Within r²SCAN+rVV10, HoCl2F (#71) is found to have a hole effective mass along a of 1.8 mₑ, a hole effective mass along the c axis of 2.0 mₑ and an effective mass of holes in the b direction of 13 mₑ.
Within DFT (r2SCAN), RbAlO2 (#122) is found to have a shear modulus G of 30 GPa and a tensile modulus of 79 GPa.
Within rMS-RPBEl, Mg2CdI6 (C2/m) (at 8 GPa) is found to have a theoretical minimum direct energy gap of 2.417 eV.
Th3AuC (#63) was studied in DFT (r2SCAN), where its energy width ΔE of the hyperbolic window equals 0.00 eV and its mean imaginary part of the interband dielectric function from 800 to 2500 nm equals 49.
Within r²SCAN+U, Ca2MnVO7 (#8) is found to have an avg. Bader charge (Ca) of 1.65 e, an avg. Bader charge (Mn) of 2.03 e, an avg. Bader charge (V) of 2.30 e and an avg. Bader charge (O) of -1.09 e.
CaAg2Al (#62) was studied in DFT (r2SCAN), where its theoretical band-gap energy equals 0.00 eV.
Si (#206) (uniaxial [111] strain of +2.4%, laterally clamped) was studied in HSEsol, where its theoretical band-gap energy equals 0.00 eV. Experiment gives unstrained Si (Ia-3) a band gap of 0.03 eV (far-infrared transmission).
CuMn2AlO6 (#73) was studied in r²SCAN+U, where its shear modulus G equals 91 GPa and its tensile modulus equals 237 GPa.
Within PET-MAD-S 1.6+D3(BJ) (machine-learned potential), ScBr2I (#12) (-1.2% biaxial strain parallel to (001)) is found to have an average volume per atom of 32.5 A^3/atom.
Within r²SCANh, rhodochrosite (MnCO3) is found to have a K_0 of 115 GPa. When MnCO3 (R-3c) is measured, the bulk modulus is 107 GPa.
Lu2Be2SiO7 (#113) was studied in hybrid DFT (HSE06), where its theoretical lowest direct bandgap equals 6.83 eV.
WMn2P12 (#15) was studied in r²SCAN shifted to the HSE06 gap, where its theoretical absorption threshold measured from the band-gap energy equals 0.53 eV, its direct absorption onset at α = 10 μm⁻¹ equals 1.92 eV, its direct absorption coefficient at 589 nm equals 17 per μm and its ideal solar conversion efficiency of a 0.5 micron thick PV cell without phonon-assisted absorption equals 11.1 %.
Within r²SCAN+rVV10, CdZn3Te4 (#215) (at T = 300 K) is found to have a 50% quantile of the κ_L-weighted phonon frequency distribution of 31 cm^-1 and a 90% quantile of the κ_L-weighted phonon frequency distribution of 76 cm^-1.
Within DFT (r2SCAN), Ti4NbCo5 (#123) is found to have a first-neighbor distance r(Ti–Co) of 2.57 Å and a first-neighbor distance r(Nb–Co) of 2.67 Å.
Ag2Al3 (C2/m) was studied in DFT (r2SCAN), where its lattice parameter along the a axis equals 4.902 Å, its b lattice parameter equals 13.85 Å, its unit cell dimension c equals 3.020 Å, its ρ_calc equals 6.038 g/cm^3, its average nearest-neighbor distance ⟨d_NN⟩ equals 2.726 Å and its avg. distance from Ag to its 12 NNs equals 2.864 Å.
Within PET-OMAD-S (machine-learned potential), HfZrO4 (#65) is found to have a lowest ω_opt(Γ) (< 0 if imaginary) of 28.39 cm^-1.
MoNi (#11) was studied in PBEsol+DMFT, where its largest lasting magnetic moment of any d shell in the paramagnetic regime equals 0.087 Bohr magnetons, its largest instantaneous d-shell moment m_inst equals 1.757 Bohr magnetons and its mass enhancement factor equals 1.294.
the GaIrO4(110) surface (#109) (terminated by 2 O over GaIr) was studied in DFT (r2SCAN), where its surface formation energy equals 1.65 J/m^2.
ScInSn (#14) was studied in hybrid DFT (HSE06), where its theoretical band-gap energy equals 0.00 eV.
Within DFT (r2SCAN), CuGaSeS (#9) is found to have an elastic constant C11 of 132 GPa, an elastic constant C12 of 36.0 GPa, an elastic constant C13 of 63.0 GPa, an elastic constant C22 of 132 GPa, an elastic constant C23 of 63.4 GPa and an elastic constant C33 of 107 GPa.
Within r²SCAN+rVV10 with HSE06 band edges, a Mg dopant on a Sc site in CuScSb2S5 (#36) (under the most favorable growth conditions for the defect) (remark: further charges may be stable) is found to have a formation energy with the Fermi level at midgap of 0.43 eV.
Within r²SCAN+rVV10, the 2D heterostructure MoTe2/MoSe2 is found to have a binding energy per unit area of 17.28 meV/Å^2, an interfacial distance of 3.699 Å and an interface dipole energy of -0.087 eV.
Within DFT (r2SCAN), Ba2Ag4Sn3Sb (P-4m2) is found to have an elastic constant C11 of 73.4 GPa, an elastic constant C12 of 40.0 GPa, an elastic constant C13 of 46.9 GPa, an elastic constant C33 of 75.2 GPa and an elastic constant C66 of 19.0 GPa.
Y6AsSe5 (#12) was studied in DFT (r2SCAN), where its volume-normalised absorption cross-section of a small spherical particle in water over 400–700 nm equals 39 μm²/μm³ and its volume-normalised absorption cross-section of a small spherical particle in water over 700–1350 nm equals 8.8 μm²/μm³.
A Ho dopant on a Sb site in GeSb4S7 (#11) (Wyckoff position 2e at (0.85, 0.25, 0.45)) was studied in r²SCAN+rVV10 with HSE06 band edges (remark: further charges may be stable), where its ZPL energy for hole capture by the -2 charge state equals 1.20 eV, its Franck-Condon shift d_FC for capture of a hole by a center of charge -2 equals 0.42 eV, its ⟨ħω⟩ (h⁺ capture, initial q = -2) equals 17 meV, its Huang–Rhys factor (lower bound) for hole capture in the -2 charge state equals 24.8, its classical hole capture barrier from the configuration coordinate diagram (initial charge -2) equals 0.36 eV and its emission peak energy for radiative hole capture in charge state -2 equals 0.78 eV.
Within DFT (r2SCAN), BaSrZn2O2Se2 (#156) is found to have a maximum thickness-shear electromechanical coupling coefficient k² of 4.2 %, a maximum effective transverse piezoelectric coefficient e_31,f of 0.40 C m⁻² and a maximum energy harvesting figure of merit of 1.6 GPa.
Within DFT (r2SCAN), LiYb2OsO6 (#14) is found to have an occupation n_2p per O atom of 4.9 and an occupied O 2p band center relative to the valence band maximum of -3.66 eV.
Within DFT (r2SCAN), Pd2Pt5In (#55) is found to have a volume-normalised absorption cross-section of a small spherical particle in water over 400–700 nm of 15 μm²/μm³ and a volume-normalised absorption cross-section of a small spherical particle in water over 700–1350 nm of 2.9 μm²/μm³.
SrCaSn2O6 (#26) was studied in DFT-PBEsol, where its static ε_r equals 17.7.
FeCo3Pt (P21/m) (+0.75% biaxial strain in the (001) plane) was studied in PET-OMat-S (machine-learned potential), where its average volume per atom equals 12.2 A^3/atom.
Si on Sb's site in Rb2SbB3O8 (P21/c) was studied in r²SCAN with HSE06 band edges (remark: further charges may be stable), where its ε(-/0) − E_v equals 2.64 eV and its E_c − ε(-/0) equals 3.03 eV.
Within r²SCAN+rVV10, HfSe2S (#11) is found to have an average volume per atom of 22.3 A^3/atom.